Reported measurements

compound & method & unit cell volume \\
\hline
H5C5N4Cl (Cmce, 120 atoms per cell, 298 K, diffraction) & experiment & 1378 Å³, or 11.48 Å³ per atom \\
Zn (P63/mmc, 2 atoms per cell, diffraction) & experiment & 30.42 Å³, or 15.21 Å³ per atom \\
ZrFe2 (Fd-3m, Z = 8, diffraction) & experiment & 355.9 Å³, or 14.83 Å³ per atom \\
NaLa6OsI12 (R-3, hexagonal axes, 60 atoms per cell, diffraction) & experiment & 2526 Å³, or 42.10 Å³ per atom \\
BaMn(CO3)2 (R-3m, hexagonal axes, Z = 3, single crystal, single-crystal X-ray diffraction) & experiment & 386.6 Å³, or 12.89 Å³ per atom \\
LaCo12B6 (SrNi12B6 type, R-3m, hexagonal axes, 57 atoms per cell, 200 K) & experiment & 585.2 Å³, or 10.27 Å³ per atom \\
MgH2Se2O8 (P21/c, Z = 2, diffraction) & experiment & 317.8 Å³, or 12.22 Å³ per atom \\
Fe23Zr6 (Fm-3m, 116 atoms per cell) & experiment & 1598 Å³, or 13.77 Å³ per atom \\